Calculations on La2TeBr2 (P-3m1) with r2SCAN+rVV10 yield a net moment of 0.00 μB/atom.
With MS2, we obtain for GaBP<sub>2</sub> (P3m1) ((0001) biaxial strain, ε = +1%) a volume of 16.2 Å³/atom.
With r2SCAN+U+V, we obtain for FeGe2S5 (C2221) (element: Fe) a mean U by linear response in r2SCAN of 6.31 eV and a mean V to the ligands by linear response in r2SCAN of 0.55 eV.
With DFT (r2SCAN), we obtain for KNbWO<sub>6</sub> (P2) a density of 5.62 g/cm³, an energy above competing phases of -3 meV/atom and a cohesive energy of 6.18 eV/atom.
Calculations on Na<sub>3</sub>LaBi<sub>2</sub> (P-3m1) with r2SCAN+rVV10 yield an energy above competing phases of 33 meV/atom.
Calculations on rock salt CaO (ε_[111] = +1.6%, uniaxial) with DFT (PBEsol) yield a lowest optical phonon at the zone centre (negative if imaginary) of 269.1 cm⁻¹.
Calculations on Ba<sub>2</sub>PdH<sub>4</sub> (Pnma) with DFT (r2SCAN) yield a density of 5.40 g/cm³, an energy above competing phases of -18 meV/atom and a cohesive energy of 3.13 eV/atom.
Calculations on ThGeTe (P4/nmm) with r2SCAN+rVV10 yield a density of 8.75 g/cm³, an energy above competing phases of 44 meV/atom, a cohesive energy of 5.38 eV/atom and a states at Fermi level of 0.20 per eV per atom. In the lab, ThGeTe (tetragonal) shows a density of 8.97 g/cm³ (powder, X-ray density).
Calculations on InAl<sub>2</sub>P<sub>2</sub>As (P3m1) with MACE-MPA-0 (machine-learned potential) yield a shear modulus (Hill average) of 32.46 GPa, a Young's modulus (Hill average) of 85.59 GPa, an elastic constant C11 of 135.9 GPa, an elastic constant C12 of 55.63 GPa, an elastic constant C13 of 44.21 GPa and an elastic constant C33 of 146.6 GPa.
With a Pourbaix diagram (r2SCAN+rVV10, with tabulated energies of ions and oxides), we obtain for Tl<sub>2</sub>Pb<sub>3</sub>Se<sub>4</sub> (P-3m1) a largest share of its atoms other than O and H that dissolve or leave as gas at pH 7 from −0.7 to 0.7 V of 100 %, a volume of the solids with oxygen that it turns into where it is least stable at pH 7 from −0.7 to 0.7 V, over its own of 0.0 and a largest driving force to decompose in water at pH 7 from −0.7 to 0.7 V of 0.40 eV per atom.
With DFT (PBEsol), we obtain for Ti<sub>3</sub>Ru (Fm-3m) a largest atomic moment of 0.67 μB, a magnetisation of 0.00 T, a size of the spin polarisation at Fermi level of 0.0 % and a lead of parallel spins over the best other order of -15 meV per magnetic atom.
With PBE+D3(BJ), we obtain for a two-dimensional crystal of Pt<sub>4</sub>Tl<sub>2</sub>Bi<sub>3</sub>I<sub>3</sub> (Cm) (N = 2 layers) a cleavage energy of 0.59 J/m2.
Calculations on w-BN (under an applied pressure of 7.5 GPa) with DFT (PBEsol) yield a bulk modulus of 413 GPa. Measurements on BN (wurtzite, P63mc) at ambient pressure find a bulk modulus of 400 GPa (300 K).
Calculations on Si: the Si(001) surface with 2 P and 2 H added, structure fa1320 with PBEsol yield an energy from the start of 0.15 eV.
Calculations on rhombohedral Sb (R-3m) ((0001) biaxial strain, ε = -2%) with DFT (PBEsol) (remark: doubtful: the k-mesh, or the interpolation on it, may be too coarse) yield a density of states within about 0.2 eV of the Fermi level of 0.147 states/eV per atom.
Calculations on Cs<sub>3</sub>RbAl<sub>4</sub>Cl<sub>16</sub> (P-4) with DFT (r2SCAN) yield a volume of 33.3 Å³/atom.